Calculated properties

| Compound | Space group | System | Method | Remark | Result | lab value |
|---|---|---|---|---|---|---|
| niobium silicide Nb₅Si₄ | P4₁2₁2 | - | r2SCAN meta-GGA | - | Fermi-level DOS projected onto Nb 4d orbitals (per eV per Nb atom) 0.90; Fermi-level DOS projected onto Si 3p orbitals (per eV per Si atom) 0.11 | - |
| V-Mn-Fe compound V₅MnFe₄ | P4/mmm | ε_biax = +1.5% in the (001) plane | DFT (PBEsol) | - | volume 11.6 Å³/atom | - |
| Pnma HfSi(001) on P41212 TeO2(110) | - | - | r2SCAN+rVV10 with HSE06 band edges | this method failed a lab check: a barrier's change between two metals on one substrate | n-type Schottky barrier 2.19 eV; p-type Schottky barrier 1.94 eV | - |
| La-Co-Ga compound La₂CoGa₂ | P1̄ | - | r2SCAN meta-GGA | - | B/G 2.12; longitudinal acoustic velocity 3.60 km s⁻¹; transverse speed of sound 1.94 km s⁻¹; mean sound speed 2.16 km s⁻¹; Debye temp. 224 K; κ_min 0.50 W/mK | - |
| calcium niobium vanadium oxide CaNbVO₆ | P1̄ | 33% unlike-species pairs, P1̄ ordering | DFT (PBEsol) | doubtful: it relaxed to a cell whose proportions differ from the given one's by over 8% | formation energy per atom -2.76 eV atom⁻¹ | - |
| lithium calcium tantalum oxide Li₂CaTa₂O₇ | I4/mmm | - | r2SCAN meta-GGA | - | computed minimum direct band gap with spin-orbit coupling 3.11 eV | - |
| TiGe3 | Cmcm | - | GAM | - | computed Eg 0.00 eV | - |
| monoclinic HfO2 | P21/c | Mg on Hf's site next to S on O's site | HSE06 hybrid DFT | Mg_Hf–S_O(+6) may not be converged; the host may rearrange around S_O(+6); S_O(+6) may not be converged | association energy for (Mg_Hf-S_O)⁶⁺ formed from Mg_Hf⁰ + S_O⁶⁺ (isolated defects minus complex) 3.59 eV | - |
| C₁₂H₁₂Cl₃N₂Sb | P1̄ | Sb-121 Mossbauer data | r2SCAN+rVV10 | - | δIS (Sb, rel. to InSb) -7.90 mm/s; e²qQ for Sb 7.01 mm/s; EFG tensor eigenvalue Vzz for Sb -16.0 ×10²¹ V/m²; EFG asymmetry parameter η at the Sb site 0.48 | - |
| rutile GeO₂ | P4₂/mnm | germanium-site arsenic | r2SCAN with HSE06 band edges | further charges may be stable | N_unpaired (q = +1) 0.00; N_unpaired (q = 0) 1 | - |
| Ag₂SnTeS₂ | Imm2 | sulfur-site nitrogen | r2SCAN+rVV10 with HSE06 band edges | - | (-/0) charge transition level above the VBM 0.54 eV; (-/0) charge transition level below the CBM 0.40 eV | - |
| strontium scandium fluoride SrSc₂F₈ | C2/m | at a temperature of 300 K | r2SCAN meta-GGA | - | phonon frequency below which 50% of the heat is carried 89 cm⁻¹; phonon frequency below which 90% of the heat is carried 300 cm⁻¹ | - |
| manganese tantalum selenide MnTa₂Se₄ | C2/m | (1 0 0) surface plane, top layer half a plane of Mn, then Se | r2SCAN meta-GGA | - | outward relaxation of surface Mn atoms relative to the slab center -0.47 Å | - |
| CoSbS | P2₁3 | - | PET-MAD-S 1.6 (machine-learned potential) | - | volume 16.6 Å³/atom | CoSbS (Pmn21): volume 17.15 Å³/atom (diffraction) |
| Y4GeTe4 | C2/m | N on Te's site, site 4i at 0.4 0 0.6, in the growth that favours it most | r2SCAN+rVV10 with HSE06 band edges | further charges may be stable | formation energy with the Fermi level at midgap 1.68 eV | - |
| CoCl₂·H₂O | Pna2₁ | (0 1 0) surface plane, top layer Cl, then Cl and Co and, on the other side, top layer H, then O | r2SCAN+U+rVV10 | - | average surface energy 0.44 J m⁻²; occupied surface-state level above the bulk VBM 0.61 eV; empty surface state depth below EC 0.23 eV; mean tensile surface stress averaged over in-plane directions 0.2 N/m | - |
| V3Al7 | C2/m | - | r2SCAN meta-GGA | - | volume 14.6 Å³/atom | - |
| TaNiRhPt | I-4m2 | - | r2SCAN meta-GGA | - | reflectivity at 450 nm 57 %; reflectivity at 550 nm 53 %; reflectivity at 633 nm 50 %; reflectivity at 650 nm 50 % | - |
| Mg-In-Ga compound Mg₄In₁₀Ga | I4/m | - | r2SCAN meta-GGA | - | 5s orbital population per In atom (occupied states) 1.3; In 5s-band center vs. EF (occupied states) -5.17 eV; 5p orbital population per In atom (occupied states) 2.2; In 5p-band center vs. EF (occupied states) -2.88 eV; 4s orbital population per Ga atom (occupied states) 1.1; Ga 4s-band center vs. EF (occupied states) -6.45 eV | - |
| ordered Sc₃Sn₀.₅Si₀.₅O | Fm3̄m | - | DFT-LDA | - | formation energy per atom -1.76 eV atom⁻¹ | - |
| I4/mcm Hf2Si(001) on Pm-3m RbHgF3(100) | - | - | r2SCAN+rVV10 | - | shortest interatomic distance across the interface 2.04 Å; interface dipole 0.45 eV | - |
| Zr-Nb-Mn compound ZrNb₄Mn₅ | P4/mmm | - | r2SCAN meta-GGA | - | distance between the nearest niobium and manganese atoms 2.64 Å; distance between the nearest zirconium and manganese atoms 2.95 Å | - |
| potassium lead hafnium telluride K₂PbHfTe₄ | P2/m | at 1 gigapascals | DD-PBE0 | - | computed smallest valence-to-conduction band gap at the same k-point 0.924 eV | - |
| AgAlSbS4 | Imma | - | r2SCAN meta-GGA | metallic, and in good metals electrons carry most of the heat | B/G 3.50; longitudinal acoustic velocity 4.83 km s⁻¹; transverse speed of sound 2.20 km s⁻¹; mean sound speed 2.48 km s⁻¹; Debye temp. 267 K; κ_min 0.67 W/mK | - |